crystal, space group, system, measured, functional, remark, result
Sc3TiCu4, P4/mmm, -, -, MACE-MPA-0 (machine-learned potential), -, formation energy from the elements -0.2 eV/atom
orthorhombic Ge1 In2 S4, No. 62, p-type transport, -, r2SCAN with spin–orbit coupling, "The undoped crystal's own electrons and holes change the coefficient by 10 μV/K or more up to 10¹⁸ per cm³ at 900 K, and the second set's often at heavier doping and lower temperature too. Those values hang on the gap, and on giving electrons and holes the same relaxation time. r2SCAN usually makes a gap too narrow. HSE06 gives these bands a gap of 1.30 eV", highest power factor normalised by the relaxation time at 300 K 5.6 ×10¹⁰ W/(m K² s); highest power factor normalised by the relaxation time at 600 K 14 ×10¹⁰ W/(m K² s); highest power factor normalised by the relaxation time at 900 K 18 ×10¹⁰ W/(m K² s)
trigonal lanthanum yttrium oxide (LaYO₃), No. 164, external pressure of 7.5 GPa, -, r2SCAN meta-GGA, without LO-TO splitting, highest phonon wavenumber at q = 0 (without LO–TO splitting) 574 cm-1
NH4PdCl3, P-4m2, -, -, r2SCAN meta-GGA, -, ⟨q_Bader⟩(N) -1.13 e; ⟨q_Bader⟩(H) 0.49 e; ⟨q_Bader⟩(Pd) 0.81 e; ⟨q_Bader⟩(Cl) -0.55 e
orthorhombic potassium ferrite (KFeO₂), No. 61, -, "ordered moment 3.91 μB (for Fe, neutron powder diffraction)", r2SCAN meta-GGA, -, spin moment of iron 3.50 μ_B
rhombohedral Co1 Rh1 Te6, No. 148, -, -, r2SCAN meta-GGA, -, Co 3d contribution to N(EF) in states per eV per Co atom 0.41; Rh 4d contribution to N(EF) in states per eV per Rh atom 0.28; Te 5s contribution to N(EF) in states per eV per Te atom 0.025; Te 5p contribution to N(EF) in states per eV per Te atom 0.34
rhombohedral Fe8 La3 Mg1, No. 160, -, -, r2SCAN meta-GGA, -, "volume dependence of the magnetic moment, ∂ln m/∂ln V 0.73; inverse volume compressibility 82.2 GPa"
ZrSiO4, I41/amd, vacancy of O next to interstitial H, -, r2SCAN meta-GGA, -, (-/2-) CTL above the VBM 4.74 eV; (2-/3-) CTL above the VBM 5.33 eV
amorphous Sb22Sn15Ge13Se50, -, -, -, r2SCAN with HSE06's shift, a learned potential made the glass, real part of the refractive index at 1550 nm 4.110
scheelite-type calcium tungsten oxide, -, chlorine-for-oxygen substitution (Cl_{O}), -, HSE06 hybrid DFT, further charges may be stable, (+/0) CTL above the VBM 3.70 eV; (+/0) CTL below the CBM 1.99 eV
monoclinic Se3 Sr1, No. 7, -, -, PET-OMAD-S (machine-learned potential), -, formation energy from the elements -1.0 eV/atom
tetragonal Ni2 Pd1 Ti1, No. 123, -, -, r2SCAN meta-GGA, -, absorptive part of the interband relative permittivity at 0.5 eV 0.76; absorptive part of the interband relative permittivity at 0.75 eV 8.0; absorptive part of the interband relative permittivity at 1 eV 27; absorptive part of the interband relative permittivity at 1.25 eV 48; absorptive part of the interband relative permittivity at 1.5 eV 49; absorptive part of the interband relative permittivity at 2 eV 43
GdRhO3, Pnma, -, -, r2SCAN meta-GGA, -, electron effective mass m* 2.70 m0
monoclinic C₃H₁₀CdNO₇P, No. 9, -, -, r2SCAN+rVV10 shifted to the HSE06 gap, -, a-axis refractive index at 589 nm 1.62; refractive index for 589 nm light polarised parallel to the b-axis 1.65; refractive index at 589 nm normal to the ab plane 1.66
orthorhombic ordered Ta₀.₅Nb₀.₅W₇, No. 65, "neutral tantalum on the tungsten site (Ta_{W}) (site 4 of 6), 32-site supercell", -, r2SCAN+SOC, -, DOS within ~0.4 eV of EF 0.348 states/eV per atom
Zr2Ge, I4/mcm, -, -, DFT (PBEsol), -, formation energy from the elements -0.8 eV/atom
orthorhombic F4 Pb1 Rb2, No. 55, -, -, r2SCAN meta-GGA, -, hole effective mass along the c axis 1.7 m0; hole mass along the b-axis 19 m0; hole effective mass along a 29 m0
rhombohedral Br8 K3 Li1 Rb4, No. 166, -, -, r2SCAN+rVV10, -, average QTAIM atomic volume of Rb 29.2 Å³; average QTAIM atomic volume of K 21.6 Å³; average QTAIM atomic volume of Li 5.0 Å³; average QTAIM atomic volume of Br 47.4 Å³
orthorhombic Ga2 Mg1 Sc1, No. 63, -, -, r2SCAN meta-GGA, -, formation energy from the elements -0.4 eV/atom
tetragonal As4 Mg1 Rh3 Sr2, No. 115, -, -, r2SCAN meta-GGA, -, L* 72; a* (CIELAB colour) 5; b* coordinate in CIELAB colour space 29; chroma (C*ab) 29
a-Ge₆Sb₃₇Te₅₇, -, -, -, r2SCAN with HSE06's shift, a learned potential made the glass, real part of the refractive index at 1550 nm 4.982
V₂B₃(111) [Cmcm]/SnS₂(0001) [P-3m1], -, -, -, r2SCAN+rVV10, this method failed a lab check: work of separation, interface separation energy 1.95 J m-2
Sc6Ge2AsSe3, C2/m, -, -, r2SCAN meta-GGA, -, 450 nm reflectance 36 %; 550 nm reflectance 39 %; 633 nm reflectance 43 %; 650 nm reflectance 43 %
tetragonal Co1 Pd1 Zr4, No. 124, -, -, r2SCAN meta-GGA, -, DOS within ~0.4 eV of EF 1.056 states/eV per atom
hexagonal B1 Co6 Si2, No. 189, -, -, r2SCAN meta-GGA, -, Co 3d contribution to N(EF) in states per eV per Co atom 0.65; Si 3p contribution to N(EF) in states per eV per Si atom 0.091; B 2p contribution to N(EF) in states per eV per B atom 0.12
CrTc2O8, C2/m, -, -, r2SCAN+rVV10, -, mean atomic volume 13 Å³ per atom
monoclinic Ag1 Au1 Fr2 S2, No. 12, -, -, DFT (PBEsol), doubtful: two programs disagree under PBEsol, mean atomic volume 34 Å³ per atom
Sr2Ca2AsBiO, I4mm, +3% biaxial strain in the (110) plane, -, HLE17, -, computed energy gap 1.5 eV
Sr3Pd2Ga9, Immm, -, -, r2SCAN meta-GGA, -, shear elastic modulus 40.8 GPa; Young's modulus 98.5 GPa; calculated density 6.51 g cm⁻³
rhombohedral Cr1 K3 Mn1 O8, No. 160, interstitial oxygen (Oᵢ), -, r2SCAN with HSE06 band edges, -, 0–0 transition energy for electron capture starting from charge state +1 1.16 eV; structural relaxation energy after a defect of charge +1 captures an electron 0.73 eV; average phonon energy ⟨ħω⟩ for electron trapping at a defect of charge +1 82 meV; lower bound on the HR factor for electron capture at charge +1 8.9; classical energy barrier to non-radiative electron capture by the defect in charge state +1 0.07 eV
orthorhombic Ge4 Y3, No. 63, -, -, r2SCAN meta-GGA, has imaginary modes, softest phonon mode frequency (negative if unstable) -48 cm-1; highest phonon frequency ω_max 222 cm-1
monoclinic Cs1 I8 Pa1 Tl2, No. 10, -, -, r2SCAN+rVV10, -, energy above the convex hull 53 meV per atom; cohesive energy 3.03 eV/atom; calculated density 5.35 g cm⁻³; ΔHf (incl. SOC) -1.009 eV/atom